First-principles data

- Ir₂GeSi (space group Pmn2₁, #31): r²SCAN number of electrons in occupied 5d states per Ir atom 8.1, Ir 5d-band center vs. E_F (occupied states) -3.14 eV, number of electrons in occupied 4s states per Ge atom 1.4, Ge 4s-band center vs. E_F (occupied states) -9.45 eV, number of electrons in occupied 4p states per Ge atom 2.7, Ge 4p-band center vs. E_F (occupied states) -4.37 eV
- YNiP (space group P6̄m2, #187): r²SCAN interband ε_2 at 0.5 eV 30, interband ε_2 at 0.75 eV 4.6, interband ε_2 at 1 eV 14, interband ε_2 at 1.25 eV 16, interband ε_2 at 1.5 eV 16, interband ε_2 at 2 eV 10
- Cs₃(B₁₂H₁₂)Br (space group R3̄m, #166): HSE ε_inf 2.83, RI 1.68, optical birefringence 0.002, normal-incidence reflectance below the band gap 0.065, clamped-ion polarisability 34.0 Å³ per formula unit
- VPdAu₃ (space group Cm, #8): r²SCAN atomic volume 16.3 Å3/atom
- hafnium disulfide (space group R3̄m, #166): r²SCAN+rVV10 lowest Γ-point phonon frequency excluding acoustic modes (imaginary reported as negative) 156.3 cm^-1
- LaPtCuGe2 (space group P4/nmm): r²SCAN magnitude of e²qQ/h at the Cu site 9.27 MHz, frequency of the uppermost Cu NQR line 4.64 MHz
- KNaSO₄ (space group P3m1, #156): r²SCAN second-order elastic constant C11 68.6 GPa, second-order elastic constant C12 33.5 GPa, second-order elastic constant C13 21.9 GPa, second-order elastic constant C33 71.4 GPa, second-order elastic constant C44 23.1 GPa, second-order elastic constant C14 -3.8 GPa
- Mg2NiBr6 (space group C2/m): r²SCAN+U+rVV10 m_e* 5.40 m_e
- Mo2BC (space group Cmcm): r²SCAN second-order elastic constant C11 557 GPa, second-order elastic constant C12 212 GPa, second-order elastic constant C13 220 GPa, second-order elastic constant C22 581 GPa, second-order elastic constant C23 204 GPa, second-order elastic constant C33 587 GPa
- ScPt₃Al₂ (space group P6₃/mmc, #194): HSE12s theoretical band gap 0.00 eV
- Ca₁₀(PO₄)₆Se (space group P3̄, #147), calculated at 300 K: r²SCAN frequency at which the normalised accumulated lattice thermal conductivity for 100 nm crystallites reaches 50% 73 cm^-1, frequency at which the normalised accumulated lattice thermal conductivity for 100 nm crystallites reaches 90% 246 cm^-1
- hcp cobalt, uniaxially strained by -1% along [11̄00]: PBEsol+DMFT maximum dynamically screened moment of a d shell in the paramagnetic state 0.637 μ_B, largest equal-time local magnetic moment of any d shell 1.580 μ_B, mass enhancement m*/m 1.994
- SrSe (100) [Fm3̄m] covered by ZnSe (100) [F4̄3m]: r²SCAN+rVV10 with HSE06 band edges valence-band offset (ZnSe minus SrSe) -1.97 eV, conduction-band offset (ZnSe minus SrSe) -2.57 eV
- PbRuO₃ (space group P2₁/m, #11), under 8 GPa pressure: mTASK theoretical band gap 0.50 eV
- Pd5TlTe (space group P4/mmm): r²SCAN interband ε_2 averaged over 800–2500 nm 41
- VAlAsO (space group P4/nmm): r²SCAN number of electrons in occupied 4p states per As atom 3.8, As 4p-band center vs. E_F (occupied states) -2.82 eV, number of electrons in occupied 2p states per O atom 5.1, O 2p-band center vs. E_F (occupied states) -6.67 eV
- SnGeSi3 (space group Imm2): vdW-DF2 (remark: doubtful: it includes the strain energy of another functional's geometry) ΔH_f 0.17 eV per atom
- orthorhombic silicon diselenide, As-on-Se substitution: r²SCAN+rVV10 with HSE06 band edges ZPL for capture of a valence-band hole (initial charge state -1) 1.53 eV, relaxation energy for hole capture in charge state -1 0.28 eV, mean phonon energy E_ph for capture of a hole by the -1 charge state 46 meV, classical barrier for nonradiative hole capture in charge state -1 1.43 eV, photoluminescence peak energy for radiative recombination of a valence-band hole with the defect in charge state -1 1.26 eV, 300 K emission peak width (FWHM) for capture of a VBM hole by the -1 charge state 0.31 eV
- CaNi4Sn12 (space group Im-3): r²SCAN bulk elastic modulus 76 GPa
- Sr₂CaMoO₆ (space group P2₁/c, #14): r²SCAN frequency of the strongest IR mode 551 cm^-1, IR intensity of the most intense mode 1510 km/mol, IR intensity summed over all modes 11453 km/mol, maximum polar-mode LO frequency ω_LO 732 cm^-1
- WTeS (space group F4̄3m, #216): r²SCAN net spin moment with SOC 0.00 μB per formula unit
- In₄Te₃Se (space group P2/c, #13), (010) surface, In₂TeSe-terminated, with In₂Te₂ beneath: r²SCAN+rVV10 displacement of surface selenium atoms away from the middle of the slab -0.22 Å, displacement of surface tellurium atoms away from the middle of the slab 0.05 Å, displacement of surface indium atoms away from the middle of the slab -0.03 Å
- CsH2AsO4 (space group Fdd2), holes: HSE06 + spin-orbit coupling (remark: The holes are so heavy that they may hop rather than move in bands, which the calculation assumes) S (900 K, doping 1e+18 cm⁻³) 850 uV/K, S (900 K, doping 1e+19 cm⁻³) 652 uV/K, S (900 K, doping 1e+20 cm⁻³) 453 uV/K, S (900 K, doping 1e+21 cm⁻³) 254 uV/K
- AuAsS (space group Pca21), at 600 K: r²SCAN+rVV10 median group velocity of heat-carrying phonons along the direction of lowest thermal conductivity 1.0 km s⁻¹, median τ of heat-carrying phonons along the direction of lowest κ 40 ps
- Rb₄I₃Cl (space group Cmmm, #65): r²SCAN+rVV10 E_hull 20 meV per atom, cohesive energy per atom 2.96 eV per atom, theoretical density 3.48 g cm⁻³, E_form (SOC) -1.823 eV per atom
- Ra₂GdMoO₆ (space group I4/mmm, #139): HSE magnitude of the largest Gd magnetic moment within atomic spheres 6.86 μ_B, magnitude of the largest Mo magnetic moment within atomic spheres 0.50 μ_B
- BaAlSi (space group Pnma): r²SCAN atomic volume 27.7 Å3/atom
- zinc oxide, complex of a Cu-on-Zn substitution and a F-on-O substitution: r²SCAN binding energy E_b for (Cu_Zn-F_O) (q = +1) formed from Cu_Zn (q = 0) + F_O (q = +1) (positive means attraction) 0.39 eV
- C₂₈H₂₂N₄ (space group P1̄, #2): r²SCAN+rVV10 m_e* (DOS) 1.9 m_e, effective density of states at the conduction band edge at 300 K 6.4e+19 cm^-3, energy separation between the two lowest conduction bands 0.46 eV, hole mass 4.8 m_e, m*_DOS,h 5.6 m_e, valence band effective density of states N_v at 300 K 3.3e+20 cm^-3
- Hg2Ta3Se6 (space group Pc), (100) surface: r²SCAN+rVV10 specific surface energy 0.20 J/m2
- CoSF (space group P2/m): r²SCAN E_hull 137 meV per atom, cohesive energy per atom 4.07 eV per atom, theoretical density 4.54 g cm⁻³
- HfS3 (space group P21/m), +2% uniaxial strain along [100]: DD-RSH-CAM theoretical smallest valence-to-conduction band gap at the same k-point 2.244 eV [experiment: HfS3 (monoclinic ZrSe3-type, P21/m): smallest direct gap 2.3 eV (nanostructure, UV-vis-NIR absorption)]